Calculated properties

Crystal & Symmetry & Case & Method & Remark & Result & lab value \\
\hline
Ni$_5$MoSi$_6$ & P4mm, tetragonal & - & PET-OMat-S (machine-learned potential) & - & G$_{VRH}$ 73.59 GPa; Hill-averaged Young's modulus 194.1 GPa; ν$_{VRH}$ 0.319 & - \\
RhPd2Sn4 & R-3m & - & DFT (r2SCAN) & - & absorptive part of the interband relative permittivity at 3 eV 14; absorptive part of the interband relative permittivity at 5 eV 7.8 & - \\
Au$_2$MgY & Fm-3m, cubic & (100) face, terminated by a half layer of Au over YMg & DFT (r2SCAN) & - & directionally averaged tensile surface stress 0.3 N/m & - \\
MgNb4N4 & R-3m & - & DFT (r2SCAN) & - & magnetic moment 0.00 Bohr magnetons per atom & - \\
ordered In$_{0.4}$Al$_{0.6}$As$_{0.6}$Sb$_{0.4}$ & Imm2, orthorhombic & under biaxial strain of +1.5% in the (001) plane, other dimensions fixed & hybrid DFT (HSE06) & - & calculated min. direct gap 0.933 eV; E(ε) − E(0) 5.096 meV/atom; avg. in-plane stress (+ = tension) 1.931 GPa & - \\
Al$_4$Mg$_4$Y$_5$ & I4/m, tetragonal & - & DFT (r2SCAN) & - & spectral width of the hyperbolic regime 0.00 eV; avg. Im ε$_{inter}$ for λ from 800 to 2500 nm 43 & - \\
tetragonal CuAlSe$_2$(110)/tetragonal MgSiAs$_2$(110) heterojunction & - & - & r2SCAN+rVV10 with HSE06 band edges & this method missed its lab check & VBO (CuAlSe$_2$ relative to MgSiAs$_2$) -0.22 eV; CBO (CuAlSe$_2$ relative to MgSiAs$_2$) 0.33 eV & - \\
Ruddlesden-Popper strontium orthotitanate & - & (101) face, terminated by a half layer of O over Sr, from the bulk band edges & DFT (r2SCAN) & - & surface ionization potential 4.55 eV & - \\
VSnMnF$_6$ & P-31c, trigonal & (10-10) face, terminated by Mn (out of MnV) over a half layer of F, a half layer of F, V (out of MnV) and Sn$_2$F$_4$, from the bulk band edges & r2SCAN+U & - & surface electron affinity (EA) 2.45 eV & - \\
CrP$_2$O$_7$ & C2, monoclinic & - & r2SCAN+U & - & average Bader volume per Cr atom 6.7 Å³; average Bader volume per P atom 2.7 Å³; average Bader volume per O atom 13.8 Å³ & - \\
InGeF$_3$ & P2$_1$/m, monoclinic & - & r2SCAN+rVV10 & - & Ge–F nearest-neighbor distance 1.83 Å; In–F nearest-neighbor distance 2.59 Å & - \\
Ba2YInSe5 & Cmc21 & - & hybrid DFT (HSE06) & - & calculated energy gap 2.04 eV & band gap = 2.31 eV (powder, diffuse reflectance) \\
feldspar-type Ga$_2$SrSi$_2$O$_8$ & - & Al$_{Si}$ defect, 8f site, fractional coordinates 0.14, 0.42, 0.9 & r2SCAN with HSE06 band edges & - & E$_{ZPL}$ (electron capture, initial charge 0) 4.62 eV; reorganization energy for electron capture by the q = 0 defect 0.90 eV; average phonon energy for electron capture in charge state 0 60 meV; lower bound on the HR factor for electron capture at charge 0 14.9; classical barrier for electron capture by multiphonon emission at a center of charge 0 3.87 eV; emission maximum assuming radiative electron capture by a center of charge 0 3.72 eV & - \\
cubic Au(111) contact on hexagonal Sr$_3$GaN$_3$(0001) & - & - & r2SCAN+rVV10 with HSE06 band edges & this method failed a lab check: a barrier's change between two metals on one substrate & n-type Schottky barrier 0.0222 eV; p-type Schottky barrier 1.40 eV & - \\
C$_{14}$H$_{14}$BrNO$_5$ & P2$_1$, monoclinic & - & r2SCAN+rVV10 & - & energy above the convex hull 340 meV/atom; energy of cohesion 4.83 eV per atom; volumetric mass density 1.72 g cm⁻³ & - \\
Li4ZrTiO6 & C2 & - & DFT (r2SCAN) & - & formation energy from the elements -2.89 eV per atom & - \\
IrSbP & P21/c & - & DFT (r2SCAN) & - & C$_{44}$ 100 GPa; C$_{55}$ 93.5 GPa; C$_{66}$ 122 GPa; C$_{15}$ 17.5 GPa; C$_{25}$ -21.8 GPa; C$_{35}$ -22.1 GPa & - \\
InRhTm$_4$ & F-43m, cubic & - & DFT (r2SCAN) & - & one-dimensional rms displacement of Tm atoms at 298 K 0.092 Å; one-dimensional rms displacement of Rh atoms at 298 K 0.096 Å; one-dimensional rms displacement of In atoms at 298 K 0.091 Å & - \\
Ni$_2$ScCaGe$_2$ & P-3m1, trigonal & - & DFT (r2SCAN) & - & g(E$_F$) 0.51 per eV per atom & - \\
ScNi3B2 & P6/mmm & - & vdW-DF2 & without LO-TO splitting & ω$_{max}$(Γ) 555 cm⁻¹ & - \\
IrRu$_7$O$_{16}$ & Immm, orthorhombic & - & hybrid DFT (HSE06) & - & hole DOS mass m$_{dh}$ 0.59 m_e; N$_v$ at 300 K 1.1e+19 cm^-3 & - \\
Co$_5$AlTa$_2$ & C222, orthorhombic & [100] axis strained uniaxially by +2.4% & DFT (LDA) & - & DOS within ~0.2 eV of E$_F$ 1.029 states/eV per atom; spin polarisation near the Fermi level -23.63 %; maximum spin magnetic moment on a single atom 0.844 μB & - \\
PtPd$_7$Zr & Imm2, orthorhombic & - & DFT (r2SCAN) & - & DOS within ~0.2 eV of E$_F$ 0.862 states/eV per atom & - \\
Tb2Ni2Sn & Immm & - & DFT (r2SCAN) & - & formation energy from the elements -0.60 eV per atom & - \\